crystal & space group & system & measured & theory & computed band gap [eV] \\
\hline
Y$_{3}$CuO$_{5}$ & P2$_{1}$/m, No. 11 & - & - & DFT-r2SCAN & 2.56 \\
ordered Cs$_{0.75}$Na$_{0.25}$Si & Cmcm, No. 63 & - & - & DFT-HSE06 & 1.84 \\
YZrIr$_{2}$Al & I$\bar{4}$m2, No. 119 & - & - & DFT-HSE06 & 0.00 \\
2H-SnS$_{2}$ & P$\bar{3}$m1, No. 164 & - & band gap = 2.1 eV (berndtite) & DD-r²SCANH with spin-orbit coupling & 2.43 \\
BaNi2Ga5 & Immm & - & - & DFT-r2SCAN & 0.00 \\
La2Pd3Si5 & Ibam & - & - & DFT-r2SCAN & 0.00 \\
C$_{22}$H$_{18}$Cl$_{2}$N$_{2}$Pd & P$\bar{1}$, No. 2 & under an applied pressure of 2 GPa & - & r²SCAN+rVV10 & 2.71 \\
RbY$_{3}$Hf$_{2}$O$_{9}$ & P2$_{1}$, No. 4 & - & - & DFT-HSE06 & 5.27 \\
CaMgTe$_{2}$ & R$\bar{3}$m, No. 166 & - & - & G0W0 with spin-orbit coupling & 3.02 \\
W$_{2}$GaSi$_{3}$ & P4mm, No. 99 & - & - & HSE03 & 0.00 \\
monoclinic GaTe & C2/m & - & band gap = 1.66 eV (298 K) & DFT-HSE06 & 1.68 \\
Pb$_{7}$Se$_{4}$Te$_{3}$ & R3m, No. 160 & - & - & DFT-HSE06 & 0.90 \\
(010)-oriented Pd$_{5}$Au surface & C2/m, No. 12 & 12.4 Å slab & - & DFT-HSE06 & 0.00 \\
GaAlO3 & R32 & - & GaAlO3 (alloy, R-3c): band gap = 6.45 eV (film, XPS energy-loss onset) & DFT-HSE06 & 6.03 \\
LaGdZn6Si3 & P-6 & - & - & DFT-r2SCAN & 0.00 \\
PdAgZn2 & Fm-3m & - & - & HISS & 0.00 \\
Ag$_{2}$HgGeS$_{4}$ & Pna2$_{1}$, No. 33 & - & - & DFT-HSE06 & 1.52 \\
Zn$_{2}$TaN$_{3}$ & Cmc2$_{1}$, No. 36 & - & Zn2TaN3 (alloy, P63mc): band gap = 2.4 eV (film, UV-Vis absorption) & DD-r²SCANH with spin-orbit coupling & 3.74 \\
SrAs$_{4}$ & P4$_{1}$2$_{1}$2, No. 92 & - & - & DFT-HSE06 & 1.56 \\
cristobalite-type BAsO$_{4}$ & - & - & - & DFT-HSE06 & 6.85 \\
Cs$_{2}$NpF$_{8}$ & I4/mmm, No. 139 & - & - & DFT-HSE06 & 3.23 \\
Mn(N$_{2}$H$_{5}$)Cl$_{3}$·2H$_{2}$O & P2$_{1}$/c, No. 14 & - & - & DFT-HSE06 & 5.57 \\
SnPO$_{4}$ & C2/m, No. 12 & - & - & DFT-HSE06 & 4.56 \\
Ca3SiO & Pnma & at 4.5 GPa & Ca3SiO (Pnma) at ambient pressure: band gap = 0.87 eV (powder, diffuse reflectance) & evGW0@r²SCAN & 0.75 \\
lithium aluminum selenide & I-42d & in the LiAlS$_{2}$ lattice & unstrained LiAlSe2 (Pna21): band gap = 3.6 eV (powder, optical band gap) & MS-B86bl & 3.07 \\
In3Al2As3Sb2 & R3m & -1.5% biaxial strain in the (10-10) plane & - & DFT-PBEsol & 0.00 \\
Ra$_{2}$Ce$_{2}$O$_{5}$ & Pbam, No. 55 & - & - & r²SCAN+U & 0.77 \\
Cs$_{2}$YInI$_{6}$ & P4/mmm, No. 123 & - & - & DFT-HSE06 & 0.00 \\
Mg$_{2}$VSbO$_{6}$ & R3, No. 146 & - & - & DFT-HSE06 & 3.21 \\
C$_{19}$H$_{25}$NO$_{8}$ & P1, No. 1 & - & - & DFT-HSE06 & 4.33 \\
CeMg(PO$_{4}$)$_{2}$ & I$\bar{4}$m2, No. 119 & - & - & DFT-HSE06 & 3.42 \\
wurtzite-derived Mg$_{2}$PN$_{3}$ & - & uniaxial ε_[001] = +1%, ε$_{⊥}$ = 0 & unstrained Mg2PN3 (Cmc21): band gap = 5.0 eV (powder, diffuse reflectance) & DFT-PBEsol & 3.54 \\